Computed values

RbFeS2 [C2] was studied in r2SCAN, where its magnetization M equals 0.00 Bohr magnetons per atom.
NaSb [P2_1/c] was studied in r2SCAN, where its magnetization M equals 0.00 Bohr magnetons per atom.
Within r2SCAN, Cs2LiBiO4 [Cmc2_1] is found to have a magnetization M of 0.00 Bohr magnetons per atom.
Within r²SCAN+rVV10, Na5SnSb4 [P4/m] is found to have a magnetization M of 0.00 Bohr magnetons per atom.
Within r2SCAN, Os2AlSi [P4/mmm] is found to have a magnetization M of 0.00 Bohr magnetons per atom.
MgBeS2 [I-42d] was studied in r2SCAN, where its magnetization M equals 0.00 Bohr magnetons per atom.
Within r2SCAN, Ni2H [R3m] is found to have a magnetization M of 0.00 Bohr magnetons per atom.
Within r²SCAN+rVV10, CsAgF5 [Ima2] (remark: the magnetic order is undecided) is found to have a magnetization M of 0.14 Bohr magnetons per atom.
Within r2SCAN, Ba2B5O9Cl [Cc] is found to have a magnetization M of 0.00 Bohr magnetons per atom.
Within r2SCAN, ordered SmMg1.5Cd0.5 [P4/mmm] (remark: 4f moments left out) is found to have a magnetization M of 0.08 Bohr magnetons per atom.
Within r2SCAN, Li2Cu3Be [P4/mmm] is found to have a magnetization M of 0.00 Bohr magnetons per atom.
β-manganese monoboride was studied in r2SCAN, where its magnetization M equals 1.04 Bohr magnetons per atom. In the lab, it shows a saturation moment per atom of 0.96 μB (extrapolated to 0 K).
ScBe3AlC3 [P21/m] was studied in r2SCAN, where its magnetization M equals 0.00 Bohr magnetons per atom.
AgTa(BO3)2 [R-3] was studied in r2SCAN, where its magnetization M equals 0.00 Bohr magnetons per atom.
Within r2SCAN, NaZn2InS4 [R-3m] is found to have a magnetization M of 0.00 Bohr magnetons per atom.
Within r2SCAN, SmZrF7 [P21/c] (remark: 4f moments left out) is found to have a magnetization M of 0.00 Bohr magnetons per atom.
Mg4FeO5 [Cm] was studied in r²SCAN+U (remark: the magnetic order is undecided), where its magnetization M equals 0.40 Bohr magnetons per atom.
Within r2SCAN, CeSi [Pnma] (remark: the magnetic order is undecided) is found to have a magnetization M of 0.00 Bohr magnetons per atom. As measured, it has a saturation moment per atom of 0.875 μB (orthorhombic FeB-type, single crystal).
Tc2OBr4Cl2 [C2/m] was studied in r²SCAN+rVV10, where its magnetization M equals 0.00 Bohr magnetons per atom.
Within r2SCAN, Pt2CuGa [I4/mmm] is found to have a magnetization M of 0.00 Bohr magnetons per atom.
MnP-type NiSi [Pnma] was studied in r2SCAN, where its magnetization M equals 0.00 Bohr magnetons per atom.
Within PBEsol, ScCuCd [P-62m] is found to have a magnetization M of 0.00 Bohr magnetons per atom.
Within r²SCAN+rVV10, CdGaSbTe [R3m] is found to have a magnetization M of 0.00 Bohr magnetons per atom.
CaPt2Zn2 [I4/mmm] was studied in r2SCAN, where its magnetization M equals 0.00 Bohr magnetons per atom.
lanthanum cobaltite (LaCoO3) [Pm] was studied in HSE06, where its magnetization M equals 0.20 Bohr magnetons per atom. Measurements on LaCoO3 (phase not stated) find a saturation moment per atom of 0.14 μB (film, 10 K, epitaxially strained on LSAT(111)).
Within r²SCAN+rVV10, K2HF [P4/mmm] is found to have a magnetization M of 0.00 Bohr magnetons per atom.
FeAl3O6 [R-3c] was studied in r²SCAN+U, where its magnetization M equals 0.00 Bohr magnetons per atom.
zirconium germanate (ZrGeO4) [I4_1/amd] was studied in PBEsol, where its magnetization M equals 0.00 Bohr magnetons per atom.